First-principles data

| Formula | Space group | System | Theory | Calculated band gap [eV] | experimental value |
|---|---|---|---|---|---|
| MgThO3 | R3c | - | HSE06 hybrid DFT | 6.21 | - |
| GaS | R-3m | - | HSE06 hybrid DFT | 2.41 | GaS (3-layer polytype, R-3m): band gap = 2.55 eV (film, room-temperature photoluminescence) |
| Hf3Ta3BC5 | Cm | +1.6% biaxial strain in the (001) plane, other dimensions held | r2SCAN meta-GGA | 0.00 | - |
| Cs2GeI3Br | Cmc2_1 | - | HSE06 hybrid DFT | 1.83 | - |
| Rb2ZrO3 | C2/m | - | HSE06 hybrid DFT | 5.01 | - |
| AgMgAlF6 | Pmma | - | HSE06 hybrid DFT | 5.04 | - |
| NaWO3(OH)·H2O | P21 | - | r2SCAN+rVV10 | 2.54 | - |
| 3C-SiC | F-43m | - | GW (G0W0@PBEsol) | 2.23 | band gap = 2.36 eV (3C, approximate) |
| LuScTeO6 | P312 | - | r2SCAN+rVV10 | 3.65 | - |
| Ba3Zr2S7 | I4/mmm | - | HSE06 hybrid DFT | 1.24 | Ba3Zr2S7 (P42/mnm): band gap = 1.28 eV (single crystal, 295 K, photoluminescence peak) |
| LiSr2SbO | P4/mmm | - | G0W0 with spin-orbit coupling | 1.00 | - |
| Na4Sn3F10 | C2/c | - | HSE06 hybrid DFT | 4.22 | - |
| InAlN2 | P3m1 | - | HSE03 | 1.87 | Al0.5In0.5N (alloy, wurtzite, P63mc): optical gap = 2.56 eV (film, sputtered on sapphire, degenerate n-type 10^20-10^21 cm-3, Burstein-Moss shifted) |
| NaYTiO4 | Pnma | - | DD-r2SCANH with spin-orbit coupling | 7.35 | - |
| NaLi2GaP2 | P-4m2 | - | DD-r2SCANH with spin-orbit coupling | 1.85 | - |
| Zn2GaPS2 | Imm2 | - | HSE06 hybrid DFT | 3.10 | - |